Computed values

Compound; Symmetry; System; Theory; Remark; Result; experimental value
trigonal Cd5HgS2Se4; P3; -; RS-DDH; -; "calculated max. energy gap near E_F 1.452 eV; calculated HOMO-LUMO gap 1.452 eV"; -
Ag2ZnSiO4; Pc; -; HSE06 hybrid DFT; -; "calculated max. energy gap near E_F 2.237 eV; calculated HOMO-LUMO gap 2.237 eV"; -
orthorhombic perovskite LaGaO3; -; erbium dopant on a lanthanum site, 1 out of 8; DFT (PBEsol); -; "calculated max. energy gap near E_F 2.518 eV; calculated HOMO-LUMO gap 0.886 eV"; undoped LaGaO3 (orthorhombic perovskite, Pnma): band gap = 4.4 eV
monoclinic CdGa5Al5O16; Cm; neutral oxygen vacancy defect (site 4 of 12), 27 atoms per supercell; HISS; -; "calculated max. energy gap near E_F 3.033 eV; calculated HOMO-LUMO gap 3.033 eV"; -
Th2S3-type Ti2O3; -; hafnium dopant on a titanium site (site 2 of 2), x_Hf = 6.25%; evGW0@r2SCAN; doubtful; "calculated max. energy gap near E_F 0.687 eV; calculated HOMO-LUMO gap 0.687 eV"; undoped Ti2O3 (corundum): band gap = 0.1 eV (approximate, low-temperature semiconducting phase)
beta-CuCNS; P63mc; palladium dopant on a copper site, 1 out of 8; r2SCANh; -; "calculated max. energy gap near E_F 2.453 eV; calculated HOMO-LUMO gap 0.000 eV"; undoped CuCNS (P63mc): band gap = 3.6 eV
orthorhombic Cd5Se2Te3; Imm2; neutral tellurium-on-selenium antisite defect, 30 atoms per supercell; HSE06 hybrid DFT; -; "calculated max. energy gap near E_F 1.374 eV; calculated HOMO-LUMO gap 1.374 eV"; undoped CdSe0.4Te0.6 (alloy): band gap = 1.32 eV (minimum of gap versus composition)
triclinic CuSiF6; P-1; oxygen dopant on a fluorine site (site 1 of 3), x_O = 16.7%; RS-DDH; -; "calculated max. energy gap near E_F 4.612 eV; calculated HOMO-LUMO gap 4.612 eV; net spin magnetisation per cell 2 μ_B; maximum local spin moment 0.860 μ_B"; -
trigonal GaAlB2N4; P3m1; germanium dopant on a gallium site (site 1 of 2), x_Ge = 12.5%; PBEsol+D3(BJ); -; "calculated max. energy gap near E_F 1.933 eV; calculated HOMO-LUMO gap 0.000 eV"; -
AgPb2ClBr4; C2/m; Sn substituting for Pb, 1 in 6; r2SCAN meta-GGA; -; "calculated max. energy gap near E_F 2.424 eV; calculated HOMO-LUMO gap 2.424 eV"; -
Li2YScSe4; P2/m; neutral Li vacancy (site 1 of 2), 32-atom cell; BLYP; -; "calculated max. energy gap near E_F 1.466 eV; calculated HOMO-LUMO gap 0.000 eV"; -
tetragonal LiAgGa2S4; I-4; neutral gallium vacancy defect (site 2 of 2), 32 atoms per supercell; DD-PBE0; doubtful: the run may have ended in a false, metastable or unconverged electronic or spin state; "calculated max. energy gap near E_F 2.548 eV; calculated HOMO-LUMO gap 0.000 eV; net spin magnetisation per cell 0.488 μ_B; maximum local spin moment 0.051 μ_B"; -
TlOCl; -; iodine dopant on a chlorine site in a sheet, 1 out of 8; HSEsol; -; "calculated max. energy gap near E_F 2.151 eV; calculated HOMO-LUMO gap 2.151 eV"; -
orthorhombic Cd3HgSe4; Pmn21; gold dopant on a mercury site, 1 out of 4; HSE06 hybrid DFT; -; "calculated max. energy gap near E_F 0.870 eV; calculated HOMO-LUMO gap 0.000 eV"; -
triclinic Ca2CrN3; P-1; sodium dopant on a calcium site (site 1 of 2), 1 out of 12; MS-B86bl; -; "calculated max. energy gap near E_F 0.484 eV; calculated HOMO-LUMO gap 0.186 eV"; -
monoclinic Zn5S2Se3; Cm; -; HSE06 hybrid DFT; -; "calculated max. energy gap near E_F 2.644 eV; calculated HOMO-LUMO gap 2.644 eV"; ZnS0.4Se0.6 (alloy, F-43m): band gap = 2.83 eV (film, optical transmittance)